Computed values

Calculations on the Ba-Au-Zn compound Ba6AuZn5 (space group Cmmm) with r2SCAN meta-GGA (remark: metallic, and in good metals electrons carry most of the heat) yield a B/G of 1.68, a longitudinal elastic wave velocity (vl) of 2.83 km s⁻¹, a S-wave velocity VS of 1.63 km s⁻¹, a mean acoustic wave velocity of 1.81 km s⁻¹, a Debye temperature TD of 167 K and a κph,min of 0.33 W m-1 K-1.
With r2SCAN meta-GGA, we obtain for the yttrium copper carbide YCuC (space group C2/m) (remark: metallic, and in good metals electrons carry most of the heat) a B/G of 2.71, a longitudinal elastic wave velocity (vl) of 5.07 km s⁻¹, a S-wave velocity VS of 2.52 km s⁻¹, a mean acoustic wave velocity of 2.83 km s⁻¹, a Debye temperature TD of 339 K and a κph,min of 0.91 W m-1 K-1.
With r2SCAN meta-GGA, we obtain for CaCo4B4 (space group P42/n) (remark: metallic, and in good metals electrons carry most of the heat) a B/G of 1.60, a longitudinal elastic wave velocity (vl) of 8.04 km s⁻¹, a S-wave velocity VS of 4.70 km s⁻¹, a mean acoustic wave velocity of 5.21 km s⁻¹, a Debye temperature TD of 720 K and a κph,min of 2.1 W m-1 K-1.
Calculations on K2[B(OH)3](C2O4) (space group Pnma) with r²SCAN+rVV10 yield a B/G of 3.67, a longitudinal elastic wave velocity (vl) of 4.60 km s⁻¹, a S-wave velocity VS of 2.06 km s⁻¹, a mean acoustic wave velocity of 2.32 km s⁻¹, a Debye temperature TD of 304 K and a κph,min of 0.94 W m-1 K-1.
Calculations on the strontium gallium germanide Sr8Ga2Ge (space group C2/m) with r2SCAN meta-GGA (remark: metallic, and in good metals electrons carry most of the heat) yield a B/G of 1.61, a longitudinal elastic wave velocity (vl) of 3.16 km s⁻¹, a S-wave velocity VS of 1.84 km s⁻¹, a mean acoustic wave velocity of 2.04 km s⁻¹, a Debye temperature TD of 181 K and a κph,min of 0.34 W m-1 K-1.
With r2SCAN meta-GGA, we obtain for potassium indium double tungstate (KInW2O8) (space group P-3m1) a B/G of 2.01, a longitudinal elastic wave velocity (vl) of 3.48 km s⁻¹, a S-wave velocity VS of 1.90 km s⁻¹, a mean acoustic wave velocity of 2.12 km s⁻¹, a Debye temperature TD of 242 K and a κph,min of 0.59 W m-1 K-1.
With r2SCAN meta-GGA, we obtain for andalusite (Al2SiO5) a B/G of 1.62, a longitudinal elastic wave velocity (vl) of 9.58 km s⁻¹, a S-wave velocity VS of 5.58 km s⁻¹, a mean acoustic wave velocity of 6.19 km s⁻¹, a Debye temperature TD of 836 K and a κph,min of 2.4 W m-1 K-1. As measured, it has a longitudinal speed of sound of 9.763 km/s (andalusite, single crystal, Voigt average of single-crystal stiffnesses, Brillouin scattering), a transverse speed of sound of 5.65 km/s (Voigt average of Brillouin elastic constants of Vaughan and Weidner), a mean speed of sound of 6.204 km/s (measured elastic constants) and a Debye temperature of 838 K (single crystal, from elastic constants, mean sound speed from measured single-crystal elastic constants).
Calculations on Hf3Rh2C2 (space group I4/mmm) with r2SCAN meta-GGA (remark: metallic, and in good metals electrons carry most of the heat) yield a B/G of 1.85, a longitudinal elastic wave velocity (vl) of 5.44 km s⁻¹, a S-wave velocity VS of 3.05 km s⁻¹, a mean acoustic wave velocity of 3.39 km s⁻¹, a Debye temperature TD of 417 K and a κph,min of 1.1 W m-1 K-1.